DFT results

HgH2SeBr2 (space group Cmc21) was studied in r2SCAN+rVV10, where its mean atomic volume equals 22.3 A^3/atom. Within PET-MAD-S 1.6 (machine-learned potential), Hf2CSe MAX phase (remark: without LO-TO splitting) is found to have a highest phonon wavenumber at q = 0 (without LO–TO splitting) of 580 cm-1. LaMg3Sn2 (space group #12) was studied in DFT (r2SCAN), where its elastic stiffness constant C46 equals 13.8 GPa. Within r2SCAN+rVV10, Ba4SbAsO (space group #107) is found to have an electric field gradient V_zz at Sb of -5.28 ×10²¹ V/m², a η_Q(Sb) of 0.00, a Sb NQCC (absolute value) of 69.3 MHz, a highest-frequency Sb NQR line of 20.8 MHz, an electric field gradient V_zz at As of -3.43 ×10²¹ V/m² and a η_Q(As) of 0.00. Within r2SCAN+rVV10, Sr2CaP4 (space group #43) (at T = 300 K) is found to have a κ_L of 2.3 W/mK, a lattice thermal conductivity κ_l in the absence of isotopic disorder of 2.3 W/mK, a phonon thermal conductivity for a grain size of 100 nm of 1.5 W/mK, a lattice contribution to the thermal diffusivity of 1.5 mm²/s, a C_V per unit volume of 1.54 MJ/(m³ K) and an anharmonic linewidth/frequency (heat-capacity-weighted, %) of 2.5. Ba6Ga2O3N4 (space group #2) was studied in DFT (r2SCAN), where its computed E_g equals 0.99 eV. Ba2SiN2 (space group #64) was studied in DFT (r2SCAN), where its elastic stiffness constant C11 equals 80.7 GPa, its elastic stiffness constant C12 equals 38.8 GPa, its elastic stiffness constant C13 equals 13.9 GPa, its elastic stiffness constant C22 equals 117 GPa, its elastic stiffness constant C23 equals 52.4 GPa and its elastic stiffness constant C33 equals 96.2 GPa. HgCdBe2S4 (space group #121) was studied in r2SCAN+rVV10, where its incompressibility equals 78 GPa. Within r2SCAN + SOC, AgAuF6 (space group #148) (remark: The undoped crystal's own electrons and holes change the coefficient by 10 μV/K or more up to 10¹⁸ per cm³ at 600 K and up to 10¹⁹ at 900 K, and the second set's often at heavier doping and lower temperature too. Those values hang on the gap, and on giving electrons and holes the same relaxation time. r2SCAN usually makes a gap too narrow. HSE06 gives these bands a gap of 1.39 eV) is found to have an intrinsic σ/τ along the a axis at 600 K of 0.017 ×10¹⁸ per Ω m s, an intrinsic σ/τ along the a axis at 900 K of 0.36 ×10¹⁸ per Ω m s, an undoped conductivity σ along lattice vector c divided by scattering time τ at 600 K of 0.017 ×10¹⁸ per Ω m s and an undoped conductivity σ along lattice vector c divided by scattering time τ at 900 K of 0.39 ×10¹⁸ per Ω m s. CuV2O6 (space group #2) was studied in r2SCAN+U with independent particles and r2SCAN+U's gap, where its variation of the optical absorption onset with polarisation equals 0.03 eV, its electronic contribution to the relative permittivity at the independent-particle level equals 6.04, its α(589 nm) equals 0.53 per μm and its maximum theoretical power conversion efficiency (PCE) of a solar absorber layer 50 nm thick equals 7.7 %. B2 LuIr was studied in vdW-DF-cx, where its mean atomic volume equals 18.2 A^3/atom. In experiments on it, the volume is 18.46 Å³/atom (diffraction). Within PBEsol with the coupling to phonons, Ti3NbN4 (space group #194) is found to have an electronic specific heat coefficient γ of 15.77 mJ/(mol K²). Within DFT (r2SCAN), AgAl5 (space group #194) is found to have an intermediate principal plasma energy normalized to the largest of 1, a solar absorptance of a flat surface of 13 %, a luminous transmittance in daylight (10 nm film) of 9 %, a localized surface plasmon resonance quality factor −ε_1/ε_2 at 633 nm of 1.54, a power reflection coefficient at 633 nm of 86 % and a difference in reflectivity between polarization directions at a wavelength of 633 nm of 4 points. CaP3 (space group C2/m) was studied in DFT (r2SCAN), where its distance to the convex hull equals 34 meV/atom, its cohesive energy (E_coh) equals 3.78 eV atom⁻¹ and its theoretical density equals 2.69 g/cc. MgRhIn4 (space group #51) was studied in DFT (r2SCAN), where its reflectance at 450 nm equals 63 %, its reflectance at 550 nm equals 66 %, its reflectance at 633 nm equals 67 % and its reflectance at 650 nm equals 67 %. Within DFT (r2SCAN), B6O (space group #166) (at T = 600 K) is found to have a median mean free path Λ of thermal energy carriers of 140 nm, a median speed of heat-carrying phonons of 8.2 km/s and a median relaxation time of heat-carrying phonons of 14 ps. Within DFT (r2SCAN), YNi2Al2 (space group I4/mmm) is found to have a magnetic moment per atom of 0.06 μB per atom. RhPO4 (space group #74) was studied in r2SCAN + SOC (remark: The undoped crystal's own electrons and holes change the coefficient by 10 μV/K or more up to 10¹⁸ per cm³ at 900 K, and the second set's often at heavier doping and lower temperature too. Those values hang on the gap, and on giving electrons and holes the same relaxation time. r2SCAN usually makes a gap too narrow. HSE06 gives these bands a gap of 3.14 eV), where its intrinsic σ/τ along the a axis at 900 K equals 0.00026 ×10¹⁸ per Ω m s, its intrinsic σ/τ along b at 900 K equals 0.0037 ×10¹⁸ per Ω m s and its undoped conductivity σ along lattice vector c divided by scattering time τ at 900 K equals 0.00052 ×10¹⁸ per Ω m s. Within HSE06+D3, C6H10Br2N2Pt (space group #14) is found to have a mean atomic volume of 12.0 A^3/atom. Measurements on it find a volume of 12.18 Å³/atom (190 K, diffraction). Within r2SCAN+rVV10, a (110)-oriented surface of B1 YTe (terminated by YTe over YTe) is found to have a workfunction of 3.08 eV. Within r2SCAN with HSE06 band edges, Li substituting for Cd (Li_Cd) in CdZn2S3 (space group #9) (at the allowed chemical potentials that minimize its formation energy) is found to have an energy of formation for net charge +1 with the electron chemical potential at the VBM of 0.99 eV and an energy of formation for net charge -1 with the electron chemical potential at the VBM of 1.47 eV. Ag3Sb (space group #59) was studied in DFT (r2SCAN), where its √⟨u²⟩ per Cartesian component for Ag at 298 K equals 0.135 angstrom and its √⟨u²⟩ per Cartesian component for Sb at 298 K equals 0.111 angstrom. Y4RhSb (space group #11) was studied in DFT (r2SCAN), where its resistivity–mean free path product along the worst axis equals 56.7 ×10⁻¹⁶ Ω m². Within BEEF-vdW, TiTa2SiC4 (space group P3m1) is found to have a formation energy per atom of -0.07 eV atom⁻¹. GdNi4Sn (space group #65) was studied in HSE12, where its computed E_g equals 0.00 eV. Within r2SCAN+rVV10, C8H20ClLiO8 (space group #15) is found to have a hole effective mass along a direction 5° from [10−1] of 5.9 mₑ, a hole effective mass along [010] of 30 mₑ and a hole effective mass along a direction 2° from [101] of 40 mₑ. Within DFT (r2SCAN), Cs12BaSn5I12 (space group #156) is found to have an incompressibility of 12 GPa. ordered Ga0.1875Al0.8125 (space group #38) was studied in DFT (r2SCAN), where its elastic stiffness constant C44 equals 23.3 GPa, its elastic stiffness constant C55 equals 36.5 GPa and its elastic stiffness constant C66 equals 34.6 GPa. Within hybrid DFT (HSE06), F on O's site next to P on Si's site in HfSiO4 (space group I41/amd) (remark: the host may rearrange around F_O(-1); some electrons of P_Si(-3) may be the host's own) is found to have a binding energy (positive = bound) for F_O^1- + P_Si^3- -> (F_O-P_Si)^4- of 1.53 eV. the tetragonal SrO2(001)/cubic GeTe(110) interface was studied in r2SCAN+rVV10, where its work of separation (WoS) equals 0.35 J/m2, its shortest interatomic distance across the interface equals 2.89 angstrom and its interfacial dipole shift equals -0.36 eV. Within r2SCAN+U, FeScF5 (space group #15) is found to have a magnetic moment per atom of 0.00 μB per atom. Zn vacancy in HgZnS2 (space group P-4m2) (in the growth that favours it most) was studied in r2SCAN with HSE06 band edges (remark: further charges may be stable), where its energy of formation for net charge +4 with the electron chemical potential at the VBM equals 0.32 eV, its energy of formation for net charge +3 with the electron chemical potential at the VBM equals 0.69 eV, its energy of formation for net charge +2 with the electron chemical potential at the VBM equals 0.76 eV, its energy of formation for net charge +1 with the electron chemical potential at the VBM equals 1.71 eV, its energy of formation for net charge 0 with the electron chemical potential at the VBM equals 1.95 eV and its energy of formation for net charge -2 with the electron chemical potential at the VBM equals 3.09 eV.